{"formula": "C16Cl6F4", "sg": "P21/c", "xc": "r²SCAN+rVV10", "average volume per atom [Å³ per atom]": 13.9}
{"formula": "ScTaO4", "sg": "P21", "xc": "CHGNet 0.3.0 (machine-learned potential)", "average volume per atom [Å³ per atom]": 11.2}
{"formula": "zinc dichloride", "sg": "I-42d", "xc": "DFT (r2SCAN)", "average volume per atom [Å³ per atom]": 25.8, "measured": "ZnCl2 (P21/c): volume 25.33 Å³/atom (diffraction)"}
{"formula": "La3InO6", "sg": "Cmc21", "xc": "DFT (r2SCAN)", "average volume per atom [Å³ per atom]": 16.5}
{"formula": "KLiTiF6", "sg": "P21/c", "xc": "DFT (r2SCAN)", "average volume per atom [Å³ per atom]": 13.8}
{"formula": "LaPdSi2", "sg": "Cmcm", "xc": "r²SCAN+SOC", "average volume per atom [Å³ per atom]": 19.7}
{"formula": "TiIr2Au", "sg": "P4/mmm", "xc": "DFT (PBEsol)", "average volume per atom [Å³ per atom]": 14.7}
{"formula": "ordered CrBr0.5Cl1.5", "sg": "Pm", "xc": "r²SCAN+U+rVV10", "average volume per atom [Å³ per atom]": 23.8}
{"formula": "NaTl2PuCl6", "sg": "P21/c", "xc": "r²SCAN+U", "average volume per atom [Å³ per atom]": 29.8}
{"formula": "KLiCdO2", "sg": "C2/m", "xc": "DFT (PBEsol)", "average volume per atom [Å³ per atom]": 15.1}
{"formula": "TlTeS", "sg": "P1", "case": "+1.5% biaxial strain in the (001) plane", "xc": "DFT (PBEsol)", "average volume per atom [Å³ per atom]": 29.2}
{"formula": "HfS5", "sg": "Cmcm", "xc": "r²SCAN+D3(BJ)", "average volume per atom [Å³ per atom]": 21.8}
{"formula": "BeCdO2", "sg": "I-42d", "case": "at 6 GPa", "xc": "DFT (PBEsol)", "average volume per atom [Å³ per atom]": 10.0}
{"formula": "BaLaTi2C5", "sg": "P4/mmm", "xc": "SevenNet-l3i5 (machine-learned potential)", "average volume per atom [Å³ per atom]": 16.0}
{"formula": "Ti3Sn2V(PO4)6", "sg": "R3", "xc": "r²SCAN+U", "average volume per atom [Å³ per atom]": 13.3}
{"formula": "Ga4BiAs3", "sg": "P-43m", "xc": "r²SCAN+rVV10", "average volume per atom [Å³ per atom]": 24.6}
{"formula": "CdAlAsSe", "sg": "R3m", "xc": "HSE06+D3", "average volume per atom [Å³ per atom]": 24.5}
{"formula": "Tl2TeAt4", "sg": "I4/mmm", "xc": "r²SCAN+rVV10", "average volume per atom [Å³ per atom]": 43.3}
{"formula": "B2 RhGa", "sg": "Pm-3m", "xc": "hybrid DFT (HSE06)", "average volume per atom [Å³ per atom]": 13.5, "measured": "volume 13.55 Å³/atom (diffraction)"}
{"formula": "B4N2AsP", "sg": "Pm", "case": "at 1.5 GPa", "xc": "AM05", "average volume per atom [Å³ per atom]": 8.9}
{"formula": "SrIrZn2", "sg": "R-3m", "xc": "DFT (r2SCAN)", "average volume per atom [Å³ per atom]": 21.6}
{"formula": "HgZn4Se2Te3", "sg": "R3m", "xc": "hybrid DFT (HSE06)", "average volume per atom [Å³ per atom]": 27.8}
{"formula": "KAg2PS4", "sg": "I-42m", "xc": "hybrid DFT (HSE06)", "average volume per atom [Å³ per atom]": 23.1, "measured": "volume 22.56 Å³/atom (diffraction)"}
{"formula": "Al5InAs6", "sg": "P-31m", "case": "-1% uniaxial strain along [1-100]", "xc": "HSE03", "average volume per atom [Å³ per atom]": 18.9}